First-principles data

As measured, In2Co (Fddd) has a volume of 18.46 Å³/atom (diffraction). MACE-MPA-0 (machine-learned potential) predicts that In₂Co (space group Fddd, No. 70) has a cell volume per atom of 18.4 Å³ per atom.
HSE06 hybrid DFT gives OsTl₂Cl₆ (space group C2/m, No. 12) a calculated Eg (direct) of 1.47 eV.
DFT (PBEsol) gives TeS (space group P1) (at 0.5 GPa) a lattice parameter a of 4.009 Å, a lattice constant b of 4.113 Å, a cell length c of 10.49 Å, a ρ of 5.235 g/cm3, an avg. NN distance rNN of 2.389 Å and a maximum distance from S to its first-shell neighbors of 2.548 Å.
r2SCAN meta-GGA gives Al₄RuLa (space group Pmma, No. 51) a number of 3p electrons per aluminum atom in filled states of 2.1 and a centroid of the occupied Al 3p PDOS (EF = 0) of -3.13 eV.
PBE+D3 gives tetragonal BiOBr a highest Γ-point phonon frequency including LO-TO splitting of 502 cm-1.
HSE06 hybrid DFT gives CrCaO₄ (space group Cmcm, No. 63) a calculated bandgap of 3.68 eV.
r2SCAN meta-GGA predicts that ZnCu₂SiTeS₃ (space group Cm, No. 8) has a hole effective mass along [010] of 0.37 m_0, a hole mass 7° off the ab-plane normal of 1.8 m_0 and a hole band mass in a direction inclined at 7° to [100] of 4.6 m_0.
HSE06 hybrid DFT predicts that PdRb₂Cl₃I(110) (space group Amm2, No. 38) (4.1 Å film) has an avg. NN distance rNN of 2.605 Å, a geometric slab thickness excluding atomic radii of 2.891 Å and a shortest interatomic distance d_min of 2.309 Å.
SCAN+rVV10 gives the point defect Zr_Cu (site 2 of 2) in ZnCu₂GeTe₄ (space group I4̄, No. 82) (1 in 8) a calculated E_gap (HOMO-LUMO) of 0.000 eV.
r²SCAN+U predicts that MnV2TeO7 (space group P-1) has a μ_0M_s of 0.56 T.
HSE06 with spin–orbit coupling predicts that holes in the valence band of cubic CaF₂ has a maximum PF/τ at room temperature of 39 ×10¹⁰ W/(m K² s), a maximum PF/τ at 600 K of 78 ×10¹⁰ W/(m K² s) and a maximum PF/τ at 900 K of 100 ×10¹⁰ W/(m K² s).
r2SCAN meta-GGA gives SnGaTi₄ (space group P6̄m2, No. 187) (-3% biaxial strain in the (11-20) plane) a lattice parameter a of 4.543 Å, a cell length c of 5.385 Å, a ρ of 6.397 g/cm3, an avg. NN distance rNN of 2.635 Å, a min. Ga–1NN distance of 2.621 Å and a maximum distance from Ga to its first-shell neighbors of 3.009 Å.